First-principles data

Task: estimate the r²SCAN result for Hf2CO (P-3m1) (on the lattice of Hf2CN).
Answer: bulk resistivity × MFP, basal plane 32.39 10⁻¹⁶ Ω m² and ρ_0λ along c 13.97 10⁻¹⁶ Ω m²

Q: What does HSE06 give for monoclinic LuO4I (P2_1)?
A: The volume is 14.5 Å3/atom.

Task: estimate the PET-MAD-S 1.6 (machine-learned potential) result for hexagonal RuWTiC (P-6m2).
Answer: min. optical phonon freq. at Γ (imag. as negative) 46.56 cm-1

Q: What does HSE06 give for Ce2SbON (I-4m2)?
A: The theoretical E_g^dir is 0.30 eV.

Task: estimate the PBEsol result for PdMgF6 (R-3).
Answer: volume 12.1 Å3/atom
In experiments on it, the volume is 12.06 Å³/atom (diffraction).

Task: estimate the PBE result for Li2CaGeO4 (I-42m) (-1.5% biaxial strain in the (001) plane).
Answer: effective mass of electrons 0.48 m_e

Q: What does HSE06@PBE give for cristobalite-like BPO4 (+3% equibiaxial strain in (100))?
A: The theoretical minimum vertical band gap is 9.289 eV.

Task: estimate the r²SCAN+rVV10 result for orthorhombic ScLaS3 (Pnma).
Answer: theoretical bandgap energy 2.04 eV

Q: What does r²SCAN+U give for Na4Co2Ge3O10 (C2/m)?
A: The theoretical E_g^dir is 2.43 eV.

Task: estimate the LDA result for SnS (P42/mmc).
Answer: N(E) within ~0.2 eV of E_F 0.482 states/eV per atom and mean Fermi velocity ⟨v_F⟩ 4.913 10⁵ m/s

Q: What does r²SCAN give for orthorhombic Cu9P (Cmmm)?
A: The volume is 11.6 Å3/atom.

Q: What does r²SCAN give for TiMoAs2 (Pmc21)?
A: The net magnetization is 0.00 μB/atom.

Q: What does r²SCAN give for tetragonal CrTaGe (P4/nmm)?
A: The crystal density is 11.06 g/cm³, the cohesive energy is 5.32 eV per atom and the electronic DOS g(E_F) is 0.50 per eV per atom.

Task: estimate the HSE06 result for BaS2O3 (Pnma).
Answer: net magnetization 0.00 μB/atom

Task: estimate the r²SCAN result for Ca2Fe3O8 (C2/m).
Answer: volume 11.8 Å3/atom

Q: What does LDA give for tetragonal AlIn2AsSb2 (I-4m2)?
A: The volume is 29.8 Å3/atom.